DFT results

When magnesium ferrite in R3m is calculated with r²SCAN, the magnetic moment per atom is 0.0 μ_B/atom. As measured, MgFe2O4 (spinel, Fd-3m) has a saturation moment per atom of 0.157 μB.

We ran r²SCAN on C$_{2}$Na$_{2}$O$_{6}$Zn in R$\bar{3}$ and found that its mass density is 3.37 g cm⁻³ and its atomisation energy per atom is 5.00 eV atom⁻¹.

When 2H-vanadium(IV) selenide is calculated with LDA, the volume is 18 Å³/atom.

When Br$_{3}$CsHg in Pm$\bar{3}$m is calculated with r2SCAN+rVV10, the mass density is 5.57 g cm⁻³, the ΔE vs. competing phases is 15 meV/atom, the atomisation energy per atom is 2.36 eV atom⁻¹ and the electronic DOS g(E$_{F}$) is 0.14 per eV per atom.

We ran r²SCAN on GeMgO$_{2}$ in R$\bar{3}$m and found that its calculated bandgap energy is 1.2 eV.

When F$_{4}$O$_{2}$Rb$_{2}$W in Cm is calculated with at 0 K, r2SCAN, the largest clamped electro-optic coefficient is 2.16 pm/V, the n³r^S in the optimum orientation is 7.9 pm/V and the max. n³r^S/ε (ε parallel to the field) is 1.22 pm/V.

We ran r²SCAN on La$_{5}$MgPdSi$_{3}$ in Imm2 (spin polarisation off) and found that its volume is 27 Å³/atom.

We ran r2SCAN+rVV10 on H$_{3}$Na$_{2}$Rh in Immm and found that its volume is 11 Å³/atom.

When rock-salt lanthanum monosulphide in Fm$\bar{3}$m (-2.4% (001) biaxial strain) is calculated with GGA-PBE, the in-plane ρλ product is 10.71 10⁻¹⁶ Ω m², the out-of-plane (c-axis) ρλ product is 11.86 10⁻¹⁶ Ω m², the strain energy E$_{s}$ is 21.93 meV/atom and the average in-plane normal stress (+ tensile, − compressive) is -6.011 GPa.

When AuGeLu in P6$_{3}$mc is calculated with optB88-vdW, the volume is 21 Å³/atom. In the lab, AuGeLu (P63mc) shows a volume of 19.68 Å³/atom (diffraction).

When GeNa$_{2}$O$_{4}$Zn in Pc is calculated with r²SCAN, the formation energy per atom is -1.9 eV atom⁻¹.

We ran DD-RSH-CAM with spin-orbit coupling on defect chalcopyrite cadmium aluminum sulfide in I$\bar{4}$ and found that its calculated bandgap energy is 4.7 eV. In the lab, it shows a band gap of 4.2 eV (tetragonal, approximate).